First-principles data

Nb2Ta2C3 (space group R-3m) was studied in r²SCAN (remark: with spin-orbit coupling), where its energy above the convex hull of competing phases equals 31 meV per atom.
a (11-20)-oriented VTi2ZrN4 surface (space group R-3m) (slab thickness = 4.5 Å) was studied in HISS, where its electronic DOS in a window of about ±0.2 eV centered on the Fermi energy equals 0.294 states/eV per atom.
HfSnS3 (space group Pnma) (at 600 K) was studied in r2SCAN+rVV10, where its median mean free path of heat carriers equals 9.5 nm, its median speed of heat-carrying phonons equals 1.7 km s⁻¹ and its median phonon lifetime (heat-carrying modes) equals 4.5 ps.
A dilute Zr solute in HfMn6Ge6 (space group P6/mmm) was studied in r²SCAN (remark: it replaces Hf; with a chemical potential of -1.59 eV for the replaced atom), where its heat of solution ΔH_sol from the pure element equals -1.91 eV.
Y2NiAu (space group P21/m) was studied in r²SCAN, where its hyperbolic spectral bandwidth Δ(ħω) equals 0.00 eV and its average interband contribution to Im(ε) in the 800–2500 nm range equals 37.
Hf3ZrBN3 (space group Pm-3m) was studied in r²SCAN (remark: metallic, and in good metals electrons carry most of the heat), where its Pugh's ductility index (B/G) equals 1.41, its longitudinal speed of sound equals 6.45 km s⁻¹, its speed of sound (transverse waves) equals 3.90 km s⁻¹, its average acoustic velocity equals 4.31 km s⁻¹, its θ_Debye equals 557 K and its minimum lattice thermal conductivity equals 1.5 W/m·K.
Within r²SCAN, Al2Nb3N (space group P4_132) is found to have a L* value of 77, a CIELAB red-green coordinate a* of 3, a colour coordinate b* of 4 and a CIELAB chroma C* of 5.
Within r2SCAN+rVV10, Bi2Sr6AsS (space group P2_1/c) is found to have a D(EF) of 0.28 per eV per atom.
Within r2SCAN+rVV10, calcium monocarbide (space group C2/m) is found to have a calcium 3d density of states at the Fermi energy per eV per calcium atom of 0.54 and a carbon 2p density of states at the Fermi energy per eV per carbon atom of 0.20.
A dilute Si impurity in MoYC2 (space group Pnma) was studied in r²SCAN (remark: it replaces C), where its dissolution energy at saturation equals 2.35 eV and its volume change of the host lattice equals 12.1 Å³ per solute atom.
A dilute Zn impurity in eta2-AlCu was studied in r²SCAN (remark: it replaces Al), where its dissolution energy at saturation equals -0.09 eV and its volume change of the host lattice equals -1.0 Å³ per solute atom.
Within BLYP, CuPd (space group R-3m) (P = 3 GPa) is found to have an average volume per atom of 14 Å³/atom. When CuPd (Pm-3m) at ambient pressure is measured, the volume is 13.34 Å³/atom (diffraction).
La5Sb2AsN (space group P4/mmm) was studied in r2SCAN+rVV10, where its E_f equals -1.4 eV/atom.
Within r²SCAN, RuPt3Ba2O12 (space group R-3m) is found to have a magnetic moment of 0.1 μ_B/atom.
Ca4Zn2N2BiSb (space group I4/mmm) was studied in LDA, where its electronic DOS in a window of about ±0.4 eV centered on the Fermi energy equals 0.129 states/eV per atom.
Al2Pt2CoMnTi2 (space group P-4m2) was studied in r²SCAN, where its shear modulus G equals 102 GPa, its Young's modulus E equals 262 GPa, its lateral contraction ratio ν equals 0.28, its mass per unit volume equals 9.84 g/cm³, its hydrostatic bulk modulus equals 195 GPa and its universal anisotropy index A^U equals 0.35.
Be7SiN6 (space group C222) was studied in r²SCAN, where its shear modulus G equals 218 GPa and its Young's modulus E equals 499 GPa.
Within GGA-PBEsol, Hf4GePN2 (space group P-6m2) is found to have an electronic DOS in a window of about ±0.4 eV centered on the Fermi energy of 0.327 states/eV per atom.
N vacancy in orthorhombic BeSiN2 (space group Pna21) (site 4a at 0.08 0.62 0.37, in the growth that favours it most) was studied in r2SCAN with HSE06 band edges, where its midgap formation energy equals 2.35 eV.
O on Cl's site in AgAuCl4 (space group C2/c) (site 8f at 0.12 0.02 0.41) was studied in r2SCAN+rVV10 with HSE06 band edges, where its ZPL (h⁺ capture at q = -1) equals 1.57 eV, its relaxation energy for hole capture in charge state -1 equals 0.19 eV, its average vibrational quantum for hole capture by a center of charge -1 equals 23 meV, its classical activation energy for non-radiative capture of a hole by the defect with charge -1 equals 2.57 eV, its PL peak position for radiative hole capture by the -1 charge state equals 1.38 eV and its emission FWHM at 300 K for hole capture in charge state -1 equals 0.24 eV.
SiAlOxNy glass (Si:Al = 62:38, O:N = 57:43) was studied in r2SCAN+rVV10 (remark: a learned potential made the glass), where its harmonic specific heat at 100 K equals 0.207 J/g·K, its harmonic specific heat at 150 K equals 0.367 J/g·K, its harmonic specific heat at 200 K equals 0.510 J/g·K, its harmonic specific heat at 250 K equals 0.632 J/g·K, its harmonic specific heat at 300 K equals 0.733 J/g·K and its harmonic specific heat at 400 K equals 0.882 J/g·K.
Within HSE, Nd4V5Si4O22 (space group P-1) (remark: 4f levels left out) is found to have a calculated bandgap of 1.3 eV.
HfZr2TiN4 (space group Cmmm) was studied in MACE-MPA-0 (machine-learned potential), where its lowest Γ-point phonon frequency excluding acoustic modes (imaginary reported as negative) equals 80.04 cm^-1.
KHgCl3 (space group C2/m) was studied in r2SCAN+SOC, where its spin splitting ΔEVB equals 0.00 meV, its spin-splitting coefficient αVB equals 0.00 eV Å, its energy separation of the spin-split conduction bands equals 0.00 meV and its linear spin-splitting coefficient of the conduction band equals 0.00 eV Å.